DFT results

Compound	Symmetry	Case	Method	Result	observed
Ta2V3Fe	R-3m	-	r2SCAN	formation energy from the elements -0.15 eV/atom	-
RbAu2AsS4	I222	(010) surface, 11.8 Å film	PBEsol	surface energy per unit area 0.10 J/m2	-
CaPtAuIn	R3m	-	AM05	formation energy from the elements -0.58 eV/atom	-
Ba2Sr2Mg	I4/mmm	-	r2SCAN	logarithmic volume derivative of the magnetic moment 1.61; bulk modulus B 12.1 GPa	-
cadmoselite (CdSe)	-	negative charge carriers (e⁻)	PBEsol on HSE06 bands with spin–orbit coupling	a-axis conductivity mass at room temperature 0.13 m₀; m*_cond (∥ c, 300 K) 0.12 m₀	-
Heusler Ru2MnSn	-	(111) surface plane, Ru termination above Sn and, on the other side, Mn termination above Ru	r2SCAN	surface energy γ̄ (mean of top and bottom surfaces) 2.43 J/m2; azimuthally averaged mean surface stress (tensile > 0) 0.3 N/m	-
MgIr2Ga	P4/mmm	-	r2SCAN	iridium 5d density of states at the Fermi energy per eV per iridium atom 0.27; gallium 4s density of states at the Fermi energy per eV per gallium atom 0.013; gallium 4p density of states at the Fermi energy per eV per gallium atom 0.14	-
Sc8C3N	R-3m	-	r2SCAN	ħω_p 2.27 eV; square root of the mean-square Fermi velocity 2.95 ×10⁵ m/s; λ × ρ_0 28.5 ×10⁻¹⁶ Ω m²; smallest intraband plasma frequency 1.14 eV; ω_p,max 2.66 eV; ρλ product along the best axis 20.8 ×10⁻¹⁶ Ω m²	-
tetragonal TaO2(100)/face-centered cubic Pd(111)	-	-	r2SCAN+rVV10	work of separation 2.06 J/m2; d_min (film–substrate) 2.45 Å; contact potential difference (CPD) -0.47 eV	-
ZnTe	-	Zn self-interstitial (Zn_i)	r2SCAN+rVV10 with HSE06 band edges	PL FWHM (300 K, hole capture, initial charge 0) 0.23 eV	-
Ba2BiTaO6	R-3	Cr substituting for Bi, 1 in 4	HSE06	theoretical largest gap near E_F 2.284 eV; theoretical energy separation between the highest filled and lowest empty states 2.284 eV; total spin magnetic moment of the cell 3 Bohr magnetons; largest local magnetic moment (spin contribution) 2.723 Bohr magnetons	Ba2BiTaO6 (R-3): band gap = 3.2 eV (film, 40 nm, optical absorption)
Ti2V(PO4)3	R-3c	-	r2SCAN+U	band gap pressure coefficient -3.2 meV/GPa; theoretical derivative of the band gap with respect to ln V 0.46 eV; theoretical direct-gap volume deformation potential a_V 0.51 eV; logarithmic volume derivative of the magnetic moment 0.38; bulk modulus B 143 GPa	-